Computed values

1. Mo2O6·H2O (P-1): r2SCAN+rVV10 static dielectric constant κ 20
2. Rb2CrO4 (C2/m): r2SCAN ρ_calc 3.64 g cm⁻³, formation energy with respect to competing phases 19 meV/atom, cohesive energy per atom 4.46 eV atom⁻¹; vs experimental value: Rb2CrO4 (Pnma): density = 3.518 g/cm³ (298 K)
3. Ba2GaTaO6 (Fm-3m): r2SCAN volume per atom 13 Å^3/atom
4. O3-NaTiS2 (R-3m): r2SCAN imaginary part of the interband dielectric function averaged over 800–2500 nm 5.1, average 700–1350 nm optical absorption per particle volume for a small spherical nanoparticle in water 11.9 μm² per μm³, average 400–700 nm optical absorption per particle volume for a small spherical nanoparticle in water 3.9 μm² per μm³
5. GeS (Cmcm): r2SCAN+rVV10 (remark: without LO-TO splitting) highest-frequency Γ mode without LO–TO splitting 299 cm-1
6. LiNiO2 (C2/m): r2SCANh volume per atom 8 Å^3/atom
7. KAu (Fm-3m): PBE ρ_calc 4.92 g cm⁻³, cohesive energy per atom 2.21 eV atom⁻¹
8. PbZnSe2 (P-4m2): PET-MAD-S 1.6 (machine-learned potential) (remark: without LO-TO splitting) highest-frequency Γ mode without LO–TO splitting 172 cm-1
9. Cs3NiSiO5 (P21): r2SCAN+U volume per atom 23 Å^3/atom
10. AgBiCr4O14 (I4): PBE volume per atom 15 Å^3/atom; vs experimental value: volume = 14.67 Å³/atom (diffraction)
11. HfZr2N3 (P2/m), neutral N self-interstitial, 24-atom cell: r2SCAN+SOC mean density of states in a window of roughly ±0.4 eV centred on E_F 0.255 states/eV per atom
12. hcp Lu, at 1.5 GPa: LAK mean density of states in a window of roughly ±0.2 eV centred on E_F 1.474 states/eV per atom, avg. Fermi velocity v_F 3.458 10⁵ m/s
13. half-Heusler LuNiBi: r2SCAN ρ_calc 11.47 g cm⁻³, formation energy with respect to competing phases -83 meV/atom, cohesive energy per atom 4.45 eV atom⁻¹
14. chalcopyrite CuGaSe2 (I-42d): PBEsol+D3 volume per atom 21 Å^3/atom; vs experimental value: volume = 21.76 Å³/atom (293 K, diffraction)
15. Al3Pt (Pm-3n): WC mean density of states in a window of roughly ±0.2 eV centred on E_F 0.319 states/eV per atom
16. La3Pt3Bi4 (I-43d): r2SCAN+rVV10 ρ_calc 11.60 g cm⁻³, formation energy with respect to competing phases 7 meV/atom, cohesive energy per atom 5.15 eV atom⁻¹, Fermi-level density of states 0.76 per eV per atom
17. CaAl2Te4 (P4/nbm): r2SCAN+rVV10 heat of formation -0.9 eV atom⁻¹
18. 2H-MoTe2 (P63/mmc), sheet, 1 layer: rVV10 E_vac − E_VBM 5.0 eV; vs experimental value: MoTe2 (P63/mmc): surface ionisation energy = 4.9 eV ((0001) face, photoemission)
19. BN (P-6m2), -1% biaxial strain in the (0001) plane: LDA elastic strain energy 6.302 meV/atom, mean in-plane stress (negative in compression) -11.95 GPa
20. Mo4Se4TeS3 (Cm), +3% uniaxial strain along [100]: LDA calculated direct gap E_g,dir 1.155 eV
21. Rh6BeAs4 (P-6m2): r2SCAN ρ_calc 9.25 g cm⁻³, formation energy with respect to competing phases 94 meV/atom, cohesive energy per atom 4.83 eV atom⁻¹, Fermi-level density of states 0.42 per eV per atom
22. YRh3Al (Pm-3m): PBEsol softest optical mode frequency at q = 0 (negative if unstable) -106.4 cm-1
23. ZnSe, at 2 GPa: GLLB-SC calculated direct gap E_g,dir 2.539 eV; vs experimental value: ZnSe (zincblende, F-43m) at ambient pressure: band gap = 2.67 eV
24. Cs2W3P3(11-20) surface (P-6m2): PBE surface formation energy 0.3 J/m^2
25. LiIn(CO3)2 (R-3): HSE06 (remark: without LO-TO splitting) highest-frequency Γ mode without LO–TO splitting 1465 cm-1
26. Cr3Si-type Nb3Si: r2SCAN ρ_calc 7.69 g cm⁻³, formation energy with respect to competing phases 85 meV/atom, cohesive energy per atom 6.40 eV atom⁻¹, Fermi-level density of states 1.30 per eV per atom; vs experimental value: Nb3Si (hexagonal): density = 7.8 g/cm³
27. TaNbMo (P3m1): PET-OMat-S (machine-learned potential) C44 62.70 GPa, Poisson's ratio (Voigt–Reuss–Hill average) 0.383, longitudinal wave speed c_L in a polycrystal 4.788 km s⁻¹, speed of sound (shear waves, polycrystal) 2.083 km s⁻¹, Debye temperature from elastic wave velocities 270.5 K
28. Pd6Au2B (P-3m1): r2SCAN ρ_calc 13.02 g cm⁻³, formation energy with respect to competing phases -29 meV/atom, cohesive energy per atom 4.39 eV atom⁻¹, Fermi-level density of states 0.30 per eV per atom
29. P4N2H4S4 (P1): r2SCAN+D4 net magnetic moment μ 0.0 μB per atom
30. Na2BiCuCl6 (R3): r2SCAN+rVV10 net magnetic moment μ 0.0 μB per atom
31. CaTaN2 (P63/mmc): r2SCAN+rVV10, from the optical spectrum Drude plasma frequency 3.01 eV
32. ScVWO7 (R3m): r2SCAN volume per atom 21 Å^3/atom